compound & space group & case & functional & V/N [A^3/atom] & measured \\
\hline
Ru4Al3Si & Im-3m & - & LDA & 12.6 & - \\
Ac4Ni3O9 & I4mm & - & r²SCAN & 13.9 & - \\
MoBrF2 & I41/amd & - & r2SCAN+U & 24.2 & - \\
IrPt7 & Cmmm & -1.5% biaxial strain in the (001) plane & PET-OMat-S (machine-learned potential) & 15.3 & - \\
Pt2Be & I4/mmm & - & r²SCAN & 12.7 & - \\
KTa(PO4)2 & P-3 & - & r²SCAN & 15.0 & - \\
Bi2Sn2S5 & P-3m1 & - & r2SCAN+rVV10 & 25.3 & - \\
Li2MgS2 & P-3m1 & - & r²SCAN & 16.1 & - \\
Y2Pt & Pnma & - & LDA & 23.5 & - \\
BiCoO3 & R3 & - & r²SCAN & 11.6 & - \\
cubic perovskite CsCaF3 & Pm-3m & - & GGA-PBEsol & 18.1 & - \\
TiTaGe2 & P4/mmm & - & r²SCAN & 16.1 & - \\
sphalerite (ZnS) & - & - & PET-OMAD-S (machine-learned potential) & 19.2 & volume = 20.51 Å³/atom (diffraction) \\
TcMn2B4 & Immm & - & r²SCAN & 8.5 & - \\
NaNiF3 & Pm-3m & - & r2SCAN+rVV10 & 11.9 & NaNiF3 (Pnma): volume = 11.42 Å³/atom (293 K, diffraction) \\
LaY2IrI3 & P21/m & - & r2SCAN+rVV10 & 33.0 & - \\
Mg3Be2Zr2N6 & R-3m & - & r²SCAN & 10.1 & - \\
UO3 & P63/mmc & - & r2SCAN+D4 & 12.7 & UO3 (Pm-3m): volume = 18.06 Å³/atom (diffraction) \\
Ag3F2 & C2/m & - & HSE & 17.3 & - \\
Na2TaNbO6 & P4/mmm & -1% biaxial strain in the (001) plane & GGA-PBE & 12.4 & - \\
ReIrSi2 & P21 & - & r²SCAN & 13.7 & - \\
LiNi4In & F-43m & - & GGA-PBEsol & 12.5 & - \\
Ta3Mo & Fm-3m & - & LDA & 16.5 & - \\
TaV2 Laves phase & Fd-3m & +2% biaxial strain in the (001) plane & GGA-PBEsol & 14.8 & unstrained TaV2 (Fd-3m): volume = 15.29 Å³/atom (diffraction) \\
CsNiSb3 & P63/mmc & - & r2SCAN+rVV10 & 32.2 & - \\
YTaO3(TeO3) & P21 & - & GGA-PBE & 13.6 & - \\
Nb & Im-3m & - & LDA & 17.1 & volume = 18.07 Å³/atom (diffraction) \\
Ba2ZnTeO6 & Fm-3m & - & GGA-PBEsol & 13.4 & - \\
Ti2CS MAX phase & - & at 5 GPa & r²SCAN & 12.2 & Ti2CS (P63/mmc) at ambient pressure: volume = 12.49 Å³/atom (diffraction) \\
Ni11P5 & P1 & - & r²SCAN & 11.2 & - \\
Cr3Si-type Nb3Sb & - & -2.4% uniaxial strain along [001] & PET-MAD-S 1.6 (machine-learned potential) & 18.3 & unstrained Nb3Sb (Pm-3n): volume = 18.24 Å³/atom (diffraction) \\
Rb2LiAlH6 & R-3m & - & r2SCAN+rVV10 & 13.2 & - \\